DFT results

We ran r2SCAN+rVV10 on hexagonal BaMnS₃ (space group P6₃/mmc, #194) and found that its volume is 21.9 Å³/atom.

We ran DFT-r2SCAN on tetragonal YbAsO₄ (space group I4₁/a, #88) and found that its volume is 11.3 Å³/atom. In experiments on YbAsO4 (I41/amd), the volume is 12.64 Å³/atom (293 K, diffraction).

When tetragonal CsMnFeAs₂ (space group P4₂/mmc, #131) is calculated with DFT-r2SCAN, the density is 5.11 g/cm³ and the cohesive energy is 3.40 eV/atom.

We ran r2SCAN+rVV10 on monoclinic YBi₂S₄Br (space group C2/m, #12) and found that its energy of formation is -1.13 eV/atom.

When orthorhombic HfTi₂C (space group Cmmm, #65) is calculated with DFT-PBEsol, the net moment is 0.00 μB/atom.

When orthorhombic LaTh₂Se₄ (space group Cmmm, #65) is calculated with DFT-r2SCAN, the volume is 29.6 Å³/atom.

When InGaAlP3 (space group P3m1) is calculated with r2SCAN+D3(BJ), the volume is 21.9 Å³/atom.

When hexagonal Ga(IO₃)₃ (space group P6₃, #173) is calculated with DFT-HSE06, the calculated least direct gap is 4.68 eV and the calculated band gap with spin-orbit coupling is 4.58 eV. As measured, it has an optical gap of 3.94 eV (at an unstated temperature, by optical measurement) and a band gap of 3.94 eV (powder, optical measurement).

When LiF (space group Fm-3m) (+1.5% uniaxial strain along [001], other dimensions held) is calculated with WC, the mean electron mass is 0.88 m_e.

When a sheet of CoBr2 (two layers, parallel, Br over a deeper Br) is calculated with rev-vdW-DF2, the largest spin moment on one atom is 2.423 μB.

When rhombohedral KLaS₂ (space group R-3m, #166) (at 4.5 GPa) is calculated with DFT-PBEsol, the mean electron mass is 0.56 m_e.

We ran DFT-r2SCAN on orthorhombic Li₃SbO₄ (space group Cmcm, #63) and found that its density is 4.60 g/cm³, its energy above competing phases is 78 meV/atom and its cohesive energy is 4.27 eV/atom.

When LaPtAl (space group P4/nmm) is calculated with DFT-r2SCAN, the density is 9.02 g/cm³, the cohesive energy is 5.49 eV/atom and the states at Fermi level is 0.593 per eV per atom.

We ran DFT-r2SCAN on trigonal NbVCN (space group P3m1, #156) and found that its phonon-limited resistivity at 300 K is 33.9 μΩ cm.

We ran DFT-r2SCAN on monoclinic Na₃Cu₂OsO₆ (space group C2/m, #12) and found that its largest atomic moment is 1.31 μB, its magnetisation is 0.00 T and its lead of parallel spins over the best other order is -59.3 meV per magnetic atom.

When cubic Cs₂GaSbCl₆ (space group Fm-3m, #225) is calculated with r2SCAN+rVV10, the hole mass in the heaviest direction is 0.07 mₑ, the holes' distance to the next band at their edge is 3.00 eV, the electrons' least distance to the next band, among the states near their edge is 0.00 eV, the holes' least distance to the next band, among the states near their edge is 3.00 eV, the greatest mass of either carrier in any direction is 0.35 mₑ and the greater of the two carriers' density-of-states masses is 0.98 mₑ.

When orthorhombic BaTiO₃ (-2.4% biaxial strain in the (001) plane, other dimensions held) is calculated with DFT-PBE, the calculated smallest direct gap is 2.244 eV. In the lab, unstrained BaTiO3 (tetragonal, P4mm) shows a smallest direct gap of 3.13 eV (single crystal, 298 K, from k^2 extrapolation, optical absorption edge).

When cubic Li₂RhAl (space group F-43m, #216) is calculated with DFT-r2SCAN, the density is 4.51 g/cm³, the energy above competing phases is 99 meV/atom, the cohesive energy is 3.53 eV/atom and the states at Fermi level is 0.31 per eV per atom.

When hexagonal NaCa₂N (space group P6₃/mmc, #194) is calculated with DFT-r2SCAN, the shear modulus is 10.1 GPa and the Young's modulus is 26.8 GPa.

When rhombohedral WTeO₆ (space group R-3, #148) (element: Te) is calculated with a learned potential, harmonic, on a structure that the potential relaxed and DFT didn't, the lowest optical phonon at Γ (negative if imaginary) by a learned potential is 158 cm⁻¹, the highest phonon at Γ without the LO shift by a learned potential is 996 cm⁻¹, the lowest phonon among the waves that double the cell (negative if imaginary) by a learned potential is 63 cm⁻¹, the most imaginary phonon (negative, or 0 if there is none) by a learned potential is 0 cm⁻¹, the top of the phonon spectrum by a learned potential is 1006 cm⁻¹ and the mean phonon frequency by a learned potential is 418 cm⁻¹.

When β-LiAl is calculated with PET-OMAD-S (machine-learned potential) (remark: without LO-TO splitting), the top optical phonon is 359 cm-1.

We ran DFT-HSE06 on triclinic AlSi₂O₄(PO₄) (space group P1, #1) and found that its calculated least direct gap is 7.16 eV.

When triclinic Cs₂PSe₅ (space group P-1, #2) is calculated with r2SCAN+rVV10, the density is 4.15 g/cm³, the energy above competing phases is 2 meV/atom and the cohesive energy is 3.11 eV/atom.

When rhombohedral NiTe (space group R3m, #160) is calculated with r2SCAN+rVV10, the volume is 18.8 Å³/atom. Experiment gives NiTe (P63/mmc) a volume of 18.45 Å³/atom (diffraction).

When a sheet of CdBrI (+0.8% biaxial strain in its plane) is calculated with WC, the calculated smallest direct gap is 2.780 eV.

We ran r2SCAN+U on rhombohedral FeCr₃O₆ (space group R-3, #148) and found that its density is 5.20 g/cm³ and its energy above competing phases is 6 meV/atom.

We ran rev-vdW-DF2 on monoclinic Pb₇HgI₁₆ (space group C2/m, #12) and found that its density is 6.10 g/cm³ and its energy above competing phases is 8 meV/atom.

We ran DFT-r2SCAN on double perovskite Ba₂CdReO₆ and found that its density is 7.66 g/cm³, its energy above competing phases is -15 meV/atom and its cohesive energy is 5.31 eV/atom.

When cubic Mg₃Rh₄As (space group Im-3m, #229) is calculated with DFT-r2SCAN, the density is 8.20 g/cm³, the energy above competing phases is -3 meV/atom, the cohesive energy is 4.32 eV/atom and the states at Fermi level is 0.24 per eV per atom.

We ran DFT-r2SCAN on rhombohedral Pr₂MgAg₃Au₄ (space group R-3m, #166) and found that its volume is 21.6 Å³/atom.

When AgTmTe2 (space group P-3m1) is calculated with r2SCAN+rVV10, the density is 7.93 g/cm³ and the energy above competing phases is 8 meV/atom. In the lab, AgTmTe2 (trigonal, CuScS2 type, P3m1) shows a density of 7.93 g/cm³ (X-ray).

We ran DFT-HSE06 on tetragonal Ce₂N₂BrCl (space group P4mm, #99) and found that its energy of formation is -1.81 eV/atom.